DFT results

FrTl2F7 (Cmmm, no. 65) / DFT (r2SCAN) / a-axis hole mass m_h,a 4.5 mₑ / hole mass along the b-axis 5.5 mₑ / hole effective mass along the c axis 7.4 mₑ
Sr2CaTi3O9 (Fmm2, no. 42) / DFT (r2SCAN) / electron density-of-states effective mass 2.0 mₑ / effective conduction band density of states (300 K) 7e+19 cm⁻³ / energy distance from the lowest conduction band to the next 0.00 eV / m_h* 2.0 mₑ / density of states effective mass of holes 4.8 mₑ / effective density of states for holes at T = 300 K 2.6e+20 cm⁻³
In3B3As2Sb4 (P3m1) / DFT (r2SCAN) / formation energy per atom 0.25 eV atom⁻¹
ZnSbF5 (C2/c, no. 15) / DFT (r2SCAN) / hole effective mass at 7 degrees from the direction perpendicular to the bc plane 1.1 mₑ / hole band mass in a direction inclined at 7° to [001] 4.2 mₑ / hole mass along the b-axis 14 mₑ
Sr3Te2S (I4/mmm, no. 139), S-site N (NS) / r²SCAN+rVV10 with HSE06 band edges / zero-phonon line energy E_ZPL for capture of an electron by the defect with charge 0 1.51 eV / d_FC (electron capture, initial charge state 0) 0.69 eV / mean phonon energy of the q → q − 1 electron-capture transition with q = 0 17 meV / lower bound on the HR factor for electron capture at charge 0 39.9 / classical activation energy for non-radiative electron capture by a centre of charge 0 0.25 eV / free-to-bound emission peak (radiative electron capture, initial q = 0) 0.83 eV
RbC2N7O6 (P-1, no. 2), electrons / HSE06 with spin–orbit coupling (remark: The electrons are so heavy that they may hop rather than move in bands, which the calculation assumes) / Seebeck coefficient at 600 K and a carrier concentration of 1e+18 cm⁻³ -764 uV/K / Seebeck coefficient at 600 K and a carrier concentration of 1e+19 cm⁻³ -566 uV/K / Seebeck coefficient at 600 K and a carrier concentration of 1e+20 cm⁻³ -367 uV/K / Seebeck coefficient at 600 K and a carrier concentration of 1e+21 cm⁻³ -168 uV/K
Cs2GeP2 (Ibam) / r²SCAN+rVV10 / d_NN(Ge–P) 2.36 Å / d_NN(Cs–P) 3.54 Å
W2NiRu (P4/mmm, no. 123) / DFT (r2SCAN) / N(E_F) with SOC 0.56 per eV per atom / E_coh with spin-orbit coupling 6.43 eV atom⁻¹
zincblende cadmium(II) telluride (F-43m, no. 216), vacancy–I defect pair (VCd–ITe) / DFT (r2SCAN) / minimum computed energy of the pair at 5.44 Å relative to the pair at its shortest separation (total charge -1) 0.37 eV
melt-quenched amorphous As36Ge28S36 / r²SCAN+rVV10 (remark: a learned potential made the glass) / isochoric specific heat capacity from harmonic phonons at 500 K 0.410 kJ/(kg K) / isochoric specific heat capacity from harmonic phonons at 600 K 0.414 kJ/(kg K)
Ag2CdGeS4 (I-42m, no. 121), at T = 300 K / DFT (r2SCAN) / κ_lat 0.64 W/m·K / k_L (no isotope scattering) 0.65 W/m·K / phonon thermal conductivity κ_ph in grains of size 100 nm 0.55 W/m·K / lattice thermal diffusivity 0.39 mm²/s / constant-volume heat capacity 1.66 MJ/(m³ K) / specific-heat-weighted anharmonic phonon linewidth in percent of frequency 5.6
beta-silver bismuth diselenide / DFT (r2SCAN) / energy separation between the two highest valence bands 0.49 eV
Mn3WO6 (R-3, no. 148) / M05-2X (remark: not the ground state) / calculated maximum bandgap in the neighbourhood of the Fermi energy 6.013 eV / calculated energy separation between the highest filled and lowest empty states 6.013 eV / maximum local spin moment 4.573 μ_B; vs measured: Mn3WO6 (Ni3TeO6-type, R3): ordered moment 4.2 μB (for Mn, 5 K, neutron powder diffraction)
HfNbV2C4 (R3m), B substituting for C (site 8 of 8), 12.5% B / hybrid DFT (HSE06) / DOS within ~0.4 eV of E_F 0.297 states/eV per atom
Tl9ScTe6 (I4/m) / r²SCAN+rVV10 / average partial charge on thallium by Bader partitioning 0.39 e / average partial charge on scandium by Bader partitioning 1.69 e / average partial charge on tellurium by Bader partitioning -0.87 e
Rh6In5Ga (Cmmm, no. 65) / DFT (r2SCAN) / worst-axis ρ_0λ 17.2 ×10⁻¹⁶ Ω m²
ThP4O12 (P-1, no. 2) / DFT (r2SCAN) / Th 6d PDOS per atom integrated over occupied states 1.3 / DOS-weighted average of E − E_VBM over occupied Th 6d states -4.03 eV / Th 5f PDOS per atom integrated over occupied states 0.5 / DOS-weighted average of E − E_VBM over occupied Th 5f states -2.53 eV / P 3p PDOS per atom integrated over occupied states 1.1 / DOS-weighted average of E − E_VBM over occupied P 3p states -5.70 eV
SiBi3O7 (P63), neutral O vacancy (3-fold site), 44-atom cell, from the pure elements / DFT (r2SCAN) / formation energy E_f -0.43 eV
Ho3ReO7 (C2221, no. 20) / DFT (r2SCAN) / mean local plus induced spin moment per Re atom 1.86 μ_B
Cs2SrCaF6 (P4/mmm) / DFT (r2SCAN) / d_NN(Ca–F) 2.22 Å / d_NN(Sr–F) 2.33 Å / d_NN(Cs–F) 3.23 Å
VSi2 (vanadium disilicide) (Fddd, no. 70) / DFT (r2SCAN) / % change in a per 1% change in cell volume 0.31 / relative change in lattice constant b (%) for a volume expansion of 1% 0.48 / per cent change in c-axis length for a unit-cell volume change of 1 per cent 0.22
Lu2TiO5 (Cmcm, no. 63), electrons / r²SCAN with spin–orbit coupling (remark: The electrons are so heavy that they may hop rather than move in bands, which the calculation assumes) / Seebeck coefficient at 300 K and a carrier concentration of 1e+18 cm⁻³ -800 uV/K / Seebeck coefficient at 300 K and a carrier concentration of 1e+19 cm⁻³ -602 uV/K / Seebeck coefficient at 300 K and a carrier concentration of 1e+20 cm⁻³ -404 uV/K / Seebeck coefficient at 300 K and a carrier concentration of 1e+21 cm⁻³ -210 uV/K
akimotoite (magnesium metasilicate) (R-3, no. 148), native O interstitial (O_i) / r²SCAN with HSE06 band edges (remark: further charges may be stable) / zero-phonon energy for hole capture at a centre of charge -2 4.54 eV / lattice relaxation energy for hole capture by the -2 charge state 1.82 eV / average vibrational quantum for hole capture by a center of charge -2 65 meV / Huang–Rhys factor (lower bound) for hole capture in the -2 charge state 28.2 / classical hole capture barrier from the configuration coordinate diagram (initial charge -2) 1.02 eV / E_em (radiative h⁺ capture, initial charge -2) 2.72 eV
1T-SnSe2 (P-3m1), holes / HSE06 with spin–orbit coupling / maximum PF/τ at 300 K 25 ×10¹⁰ W/(m K² s) / maximum PF/τ at 600 K 51 ×10¹⁰ W/(m K² s) / maximum PF/τ at 900 K 84 ×10¹⁰ W/(m K² s)
Rb4KCe3Se8 (R-3m, no. 166) / r²SCAN+rVV10 / E_F-referenced center of mass of the occupied Ce 4f partial DOS -0.93 eV / Se 4p PDOS per atom integrated over occupied states 4.8 / E_F-referenced center of mass of the occupied Se 4p partial DOS -1.85 eV
CuGe (P63/mmc, no. 194), neutral Cu-site vacancy (VCu), Ge-rich environment, 32 atoms per supercell / DFT (PBEsol) / formation energy E_f 0.70 eV
NaMgGa(SO4)3 (R3c) / DFT (r2SCAN) / O 2p PDOS per atom integrated over occupied states 4.9 / DOS-weighted average of E − E_VBM over occupied O 2p states -3.10 eV
DyPt8P2 (C2/m, no. 12) / DFT (r2SCAN) / elastic constant C46 1.0 GPa
Ca2CrAsO6 (P21/m, no. 11) / r²SCAN+U / electron density-of-states effective mass 1.1 mₑ / effective conduction band density of states (300 K) 3e+19 cm⁻³ / ΔE to next CB (same spin) 0.72 eV / m_h* 5.1 mₑ / density of states effective mass of holes 4.9 mₑ / effective density of states for holes at T = 300 K 2.8e+20 cm⁻³
a-O-In-Ga-Zn (14.3 at.% In, 14.3 at.% Ga and 14.3 at.% Zn, balance O), interstitial hydrogen atom (H_{i}) / hybrid DFT (HSE06) (remark: this method failed its lab check; a learned potential made the glass; often metastable) / standard deviation of the (+1/-1) trap level above E_V among sites 0.12 eV
AgCu2PS4 (I-42m, no. 121), Cu-site Mg (MgCu), Δμ at the growth limit of lowest defect ΔH_f / r²SCAN with HSE06 band edges (remark: further charges may be stable) / E_form at the VBM (q = +1) -0.08 eV / E_form at the VBM (q = -1) 3.89 eV
MgAl2S4 (magnesium thioaluminate) (R-3m, no. 166), S-site vacancy (VS), 6c site (0, 0, 0.3), most favorable growth conditions for this defect / r²SCAN+rVV10 with HSE06 band edges (remark: further charges may be stable) / E_form at the VBM (q = +2) -1.54 eV / E_form at the VBM (q = +1) -0.19 eV / E_form at the VBM (q = 0) 1.14 eV